DFT results

| Compound | Space group | System | Method | Remark | Result | lab value |
|---|---|---|---|---|---|---|
| MoO3 | Ama2 | - | r²SCAN | - | volume per atom 15.8 Å³ per atom | MoO3 (Pnma): volume 12.68 Å³/atom (293 K, diffraction) |
| VRb2Br2Cl4 | I4/mmm | - | r²SCAN+SOC | - | orbital contribution to the V magnetic moment with spins oriented along the a axis -0.015 μ_B; orbital contribution to the Br magnetic moment with spins oriented along the a axis 0.002 μ_B; orbital magnetic moment of vanadium with spins along c -0.048 μ_B; orbital magnetic moment of bromine with spins along c 0.004 μ_B | - |
| Al3CrHf2 | R-3m | - | r²SCAN | - | shear modulus μ 98.4 GPa; elastic modulus (E) 233 GPa; Poisson's ratio σ 0.19; mass per unit volume 7.93 g/cm3; bulk modulus 123 GPa; A^U 0.02 | - |
| AlIn2As3 | I-4m2 | - | r²SCAN+rVV10 | - | hull distance 13 meV per atom; cohesive energy 3.47 eV atom⁻¹; mass per unit volume 5.09 g/cm3 | - |
| Rh6Ti5Zr | Cmmm | - | r²SCAN+SOC | - | magneto-crystalline anisotropy energy density K_MCA 0.014 MJ/m³; magnetic anisotropy energy (MAE) 0.0080 meV per magnetic atom; spin magnetization 0.13 T | - |
| hcp Co | P63/mmc | +2% uniaxial strain along [1-100], other dimensions held | PET-OMat-S (machine-learned potential) | without LO-TO splitting | highest Γ-point phonon frequency 258 cm-1 | - |
| Ca3P2 | P-3m1 | - | r²SCAN+rVV10 | - | number of 3p electrons per phosphorus atom in filled states 5.0; band center ε_3p − E_VBM of occupied P states -1.33 eV | - |
| Au4Sr3Ge4 | Immm | - | Ziman's formula (on r²SCAN's electron-phonon coupling, with PBEsol's spin-orbit correction) | - | relative increase in electron-phonon resistivity with temperature at room temperature in r²SCAN (spin-orbit correction included, if any) 0.343 % per K | - |
| Cr3Te4 | P-3m1 | - | r²SCAN+rVV10 | - | volume per atom 24.7 Å³ per atom | - |
| Mo2CeSbO9 | C2/c | - | r²SCAN+U | - | shortest Mo–O bond length 1.74 Å; shortest Sb–O bond length 1.99 Å; shortest Ce–O bond length 2.42 Å | - |
| CuSiS3 | Pmma | - | HSE06+D3(BJ) | - | calculated band gap E_g 0.00 eV | - |
| Sc4CoRu | I422 | - | r²SCAN | - | d(log moment)/d(log volume) 9.13; bulk modulus 88.2 GPa | - |
| Sc3V6C8 | R-3c | - | r²SCAN | the magnetic order is undecided | total magnetic moment per atom 0.00 μ_B/atom | - |
| KCaCO3F | P-6m2 | - | r²SCAN | - | largest linear electro-optic coefficient 4.05 pm/V; largest EO figure of merit n³r 15.5 pm/V; maximum electro-optic figure of merit n³r/ε (ε along the field) 1.76 pm/V | - |
| Y4SiTeS2 | P2/m | - | r²SCAN | - | electric field gradient (EFG) V_zz at silicon nuclei 0.17 ×10²¹ V/m²; EFG asymmetry (Si) 0.91; electric field gradient (EFG) V_zz at tellurium nuclei 4.34 ×10²¹ V/m²; EFG asymmetry (Te) 0.37 | - |
| GaVTa | Imma | - | PBEsol | - | lowest optical-branch frequency at the BZ center (negative for an imaginary mode) 109.7 cm-1 | - |